First-principles data

Sc9Mg5Ni4 [P4/mmm] by r2SCAN -> atomic volume 20.1 Å^3/atom
MnGaSn [I4mm], biaxial ε∥ = +1.5%, (001) plane by r2SCAN -> atomic volume 18.8 Å^3/atom
SrB2TeO6 [R-3] by r2SCAN -> atomic volume 12.8 Å^3/atom
Al2Se3 (aluminum selenide) [R-3c] by r2SCAN -> atomic volume 20.5 Å^3/atom; vs experiment: Al2Se3 (Cc): volume 24.63 Å³/atom (diffraction)
LaPt2Al [Pnma] by r2SCAN -> atomic volume 20.8 Å^3/atom
tetragonal pentamolybdenum trisilicide [I4/mcm] by r2SCAN -> atomic volume 14.3 Å^3/atom; vs experiment: volume 14.17 Å³/atom (diffraction)
TlNi8F24 [Pm-3] by r2SCAN -> atomic volume 11.9 Å^3/atom
Pd6Cu2Al [Fmmm] by r2SCAN -> atomic volume 13.9 Å^3/atom
ilmenite cadmium metastannate by LDA -> atomic volume 12.6 Å^3/atom
Ca4SeTe3 [Cmmm] by r2SCAN -> atomic volume 31.0 Å^3/atom
Ba2SrThTe7 [Imm2] by HSE06 -> atomic volume 37.9 Å^3/atom
TiVZn4 [P4/mmm] by r2SCAN -> atomic volume 14.2 Å^3/atom
LaAgTa2O7 [I-4m2] by r2SCAN -> atomic volume 14.8 Å^3/atom
3C-silver, +0.8% [111] uniaxial strain by SCAN -> atomic volume 17.0 Å^3/atom; vs experiment: unstrained Ag (Fm-3m): volume 17.05 Å³/atom (293 K, diffraction)
TaNiSi3 [Cmmm] by r2SCAN -> atomic volume 14.1 Å^3/atom
Sc6MgIn [P4/mmm] by r2SCAN -> atomic volume 23.8 Å^3/atom
Cr2Ir3 [I4/mmm] by PBEsol -> atomic volume 13.0 Å^3/atom
Mn2CoPt5 [Pbam] by r2SCAN -> atomic volume 14.6 Å^3/atom
Cu3NbTe3S [R3m] by r2SCAN+rVV10 -> atomic volume 24.4 Å^3/atom
Mg4LaAg [P4/mmm] by PBEsol -> atomic volume 23.0 Å^3/atom
Ba2Au3Bi5 [Ibam] by r2SCAN+rVV10 -> atomic volume 30.8 Å^3/atom
GdAgAl4Ge2 [R-3m] by r2SCAN -> atomic volume 20.0 Å^3/atom
TiRhPdCu [Pmmm] by r2SCAN -> atomic volume 13.7 Å^3/atom
Ca3Ge2N2 [P21/m] by r2SCAN -> atomic volume 19.0 Å^3/atom